Computed values

Calculations on cubic PtZn [Pm-3m] with revPBE yield a near-Fermi-level density of states (DOS, window half-width ≈ 0.2 eV) of 0.491 states/eV per atom.

Calculations on the (11-20) face of trigonal NiTeSe [P3m1] (7.4 Å thick layer) with GGA-PBE yield a near-Fermi-level density of states (DOS, window half-width ≈ 0.2 eV) of 0.641 states/eV per atom.

Calculations on CuAu-type BiNa with DFT-LDA (remark: doubtful: the k-mesh, or the interpolation on it, may be too coarse) yield a near-Fermi-level density of states (DOS, window half-width ≈ 0.2 eV) of 0.372 states/eV per atom.

Calculations on fluorite-type LuH2 [Fm-3m] with LDA (VWN)+SOC yield a near-Fermi-level density of states (DOS, window half-width ≈ 0.2 eV) of 0.198 states/eV per atom and an average Fermi velocity of 6.997 10⁵ m/s.

Calculations on hexagonal WC [P-6m2] with DFT-LDA yield a near-Fermi-level density of states (DOS, window half-width ≈ 0.2 eV) of 0.150 states/eV per atom and an average Fermi velocity of 5.349 10⁵ m/s.

Calculations on NbIr3 [Pm-3m] (on the lattice of HfIr3) with GGA-PBE yield a near-Fermi-level density of states (DOS, window half-width ≈ 0.2 eV) of 0.420 states/eV per atom and an average Fermi velocity of 5.744 10⁵ m/s.

Calculations on B2 LuAu [Pm-3m] with r²SCAN yield a near-Fermi-level density of states (DOS, window half-width ≈ 0.2 eV) of 0.462 states/eV per atom, an average Fermi velocity of 7.753 10⁵ m/s, an isotropically averaged Drude plasma energy of 6.238 eV and an orientation-averaged ρλ product of 10.91 10⁻¹⁶ Ω m².

With GGA-PBEsol, we obtain for TiMo [Pm-3m] a near-Fermi-level density of states (DOS, window half-width ≈ 0.2 eV) of 1.673 states/eV per atom and an average Fermi velocity of 4.306 10⁵ m/s.

Calculations on AuAl2 [Fm-3m] (on the lattice of AuIn2) with RPBE+D3 yield a near-Fermi-level density of states (DOS, window half-width ≈ 0.2 eV) of 0.421 states/eV per atom and an average Fermi velocity of 9.427 10⁵ m/s.

Calculations on hexagonal Sn5Ba [P6/mmm] (lattice fixed to that of BaAu5) with GGA-PBE yield a near-Fermi-level density of states (DOS, window half-width ≈ 0.2 eV) of 0.507 states/eV per atom.

Calculations on anti-CdI2-type Ag2F with GGA-PBEsol yield a near-Fermi-level density of states (DOS, window half-width ≈ 0.2 eV) of 0.123 states/eV per atom, an isotropically averaged Drude plasma energy of 4.707 eV, an in-plane Drude plasma frequency of 5.458 eV, a Drude ħω_p (c-axis component) of 2.627 eV, an orientation-averaged ρλ product of 22.72 10⁻¹⁶ Ω m² and an in-plane ρ0 × λ (⊥ c) of 16.98 10⁻¹⁶ Ω m².

With r²SCAN, we obtain for Cu3Au-type Cu3Pd ((001)-plane biaxial strain: +1.6%, cell clamped out of plane) a near-Fermi-level density of states (DOS, window half-width ≈ 0.2 eV) of 0.364 states/eV per atom, an isotropically averaged Drude plasma energy of 7.038 eV, an in-plane Drude plasma frequency of 6.990 eV, a Drude ħω_p (c-axis component) of 7.133 eV, an orientation-averaged ρλ product of 8.260 10⁻¹⁶ Ω m² and an in-plane ρ0 × λ (⊥ c) of 8.262 10⁻¹⁶ Ω m².

With GGA-PBEsol, we obtain for bcc Li (external pressure of 0.5 GPa) a near-Fermi-level density of states (DOS, window half-width ≈ 0.2 eV) of 0.476 states/eV per atom, an average Fermi velocity of 8.345 10⁵ m/s, an isotropically averaged Drude plasma energy of 6.797 eV and an orientation-averaged ρλ product of 9.200 10⁻¹⁶ Ω m². In the lab, Li (Im-3m) at ambient pressure shows a plasma energy of 6.4 eV (Drude fit to optical data).

Calculations on the (110) face of tetragonal CrW2NbP2 [P4mm] (4.5 Å thick layer) with PBE+rVV10L (remark: doubtful) yield a near-Fermi-level density of states (DOS, window half-width ≈ 0.2 eV) of 0.644 states/eV per atom.

With r²SCAN, we obtain for fluorite-type Al2Pt ((110)-plane biaxial strain: +2.4%, cell clamped out of plane) a near-Fermi-level density of states (DOS, window half-width ≈ 0.2 eV) of 0.386 states/eV per atom, an average Fermi velocity of 10.17 10⁵ m/s, an isotropically averaged Drude plasma energy of 8.004 eV, an orientation-averaged ρλ product of 8.406 10⁻¹⁶ Ω m², a strain energy of 18.29 meV atom⁻¹ and an avg. in-plane stress (+ = tension) of 6.715 GPa.

Calculations on tetragonal Al2CuNi [P4/mmm] with WC yield a near-Fermi-level density of states (DOS, window half-width ≈ 0.2 eV) of 0.224 states/eV per atom and an average Fermi velocity of 9.305 10⁵ m/s.

With r²SCAN+rVV10, we obtain for hexagonal Cu2MoTi [P-6m2] a near-Fermi-level density of states (DOS, window half-width ≈ 0.2 eV) of 0.906 states/eV per atom.

Calculations on hexagonal InCu2Ag [P-6m2] with r²SCAN+D3(BJ)-ATM yield a near-Fermi-level density of states (DOS, window half-width ≈ 0.2 eV) of 0.326 states/eV per atom.

With GGA-PBEsol, we obtain for trigonal ZrNb2C3 [P-3m1] a near-Fermi-level density of states (DOS, window half-width ≈ 0.2 eV) of 0.307 states/eV per atom, an isotropically averaged Drude plasma energy of 5.614 eV, an in-plane Drude plasma frequency of 5.684 eV, a Drude ħω_p (c-axis component) of 5.471 eV, an orientation-averaged ρλ product of 10.67 10⁻¹⁶ Ω m² and an in-plane ρ0 × λ (⊥ c) of 10.40 10⁻¹⁶ Ω m².

With GGA-PBE, we obtain for rhombohedral Zr2NO [R-3m] a near-Fermi-level density of states (DOS, window half-width ≈ 0.2 eV) of 0.385 states/eV per atom and an average Fermi velocity of 7.131 10⁵ m/s.

With GGA-PBEsol, we obtain for trigonal TaTiN2 [P-3m1] a near-Fermi-level density of states (DOS, window half-width ≈ 0.2 eV) of 0.541 states/eV per atom, an average Fermi velocity of 3.558 10⁵ m/s, a polycrystalline shear modulus in the Voigt-Reuss-Hill approximation of 215.7 GPa, a VRH-averaged elastic modulus E of 526.2 GPa, an elastic constant C11 of 559.4 GPa and an elastic constant C12 of 142.8 GPa.

Calculations on CuAl3 [P4/mmm] with WC yield a near-Fermi-level density of states (DOS, window half-width ≈ 0.2 eV) of 0.292 states/eV per atom and an average Fermi velocity of 10.37 10⁵ m/s.

With WC, we obtain for PdTe2 [P-3m1] a near-Fermi-level density of states (DOS, window half-width ≈ 0.2 eV) of 0.478 states/eV per atom, an average Fermi velocity of 7.106 10⁵ m/s, an isotropically averaged Drude plasma energy of 5.804 eV, an in-plane Drude plasma frequency of 5.960 eV, a Drude ħω_p (c-axis component) of 5.478 eV and an orientation-averaged ρλ product of 12.39 10⁻¹⁶ Ω m². Experiment gives PdTe2 (P-3m1) a plasma energy of 4.5 eV (roughly, in the basal plane, at a low temperature, from the optical conductivity's spectral weight, on a single crystal) and a plasma energy of 4.5 eV (in the basal plane, 10 K, infrared reflectivity).

Calculations on IrO2 [P42/mnm] with DFT-LDA yield a near-Fermi-level density of states (DOS, window half-width ≈ 0.2 eV) of 0.461 states/eV per atom.

With r²SCAN, we obtain for rhombohedral WSiC2 [R3m] a near-Fermi-level density of states (DOS, window half-width ≈ 0.2 eV) of 0.374 states/eV per atom, an average Fermi velocity of 3.504 10⁵ m/s, an isotropically averaged Drude plasma energy of 3.526 eV, an in-plane Drude plasma frequency of 3.884 eV, a Drude ħω_p (c-axis component) of 2.670 eV and an orientation-averaged ρλ product of 16.14 10⁻¹⁶ Ω m².

Calculations on tetragonal WHfTaC3 [I4mm] with MS2 yield a near-Fermi-level density of states (DOS, window half-width ≈ 0.2 eV) of 0.325 states/eV per atom.

Calculations on monoclinic NiZr3Si4 [Pm] with GGA-PBE yield a near-Fermi-level density of states (DOS, window half-width ≈ 0.2 eV) of 0.517 states/eV per atom.

Calculations on body-centered cubic Rb with GGA-PBE yield a near-Fermi-level density of states (DOS, window half-width ≈ 0.2 eV) of 0.899 states/eV per atom, an average Fermi velocity of 7.389 10⁵ m/s, an isotropically averaged Drude plasma energy of 3.739 eV and an orientation-averaged ρλ product of 25.67 10⁻¹⁶ Ω m². In experiments on Rb (Im-3m), the plasma energy is 3.65 eV (from optical plasma edge, core polarisation neglected).

With GGA-PBEsol, we obtain for Heusler ZrNi2In [Fm-3m] a near-Fermi-level density of states (DOS, window half-width ≈ 0.2 eV) of 0.800 states/eV per atom, an average Fermi velocity of 3.301 10⁵ m/s, a polycrystalline shear modulus in the Voigt-Reuss-Hill approximation of 60.58 GPa, a VRH-averaged elastic modulus E of 161.0 GPa, an elastic constant C11 of 212.7 GPa and an elastic constant C12 of 129.1 GPa.

With GGA-PBEsol, we obtain for rhombohedral WHf4C5 [R-3m] a near-Fermi-level density of states (DOS, window half-width ≈ 0.2 eV) of 0.203 states/eV per atom.

Calculations on NiB [Cmcm] (-3.6% biaxial strain in the (100) plane) with revPBE yield a near-Fermi-level density of states (DOS, window half-width ≈ 0.2 eV) of 0.308 states/eV per atom and an average Fermi velocity of 4.217 10⁵ m/s.

Calculations on the (110) face of tetragonal Ru2TaTi [P4/mmm] (8.7 Å thick layer) with GGA-PBE yield a near-Fermi-level density of states (DOS, window half-width ≈ 0.2 eV) of 0.733 states/eV per atom.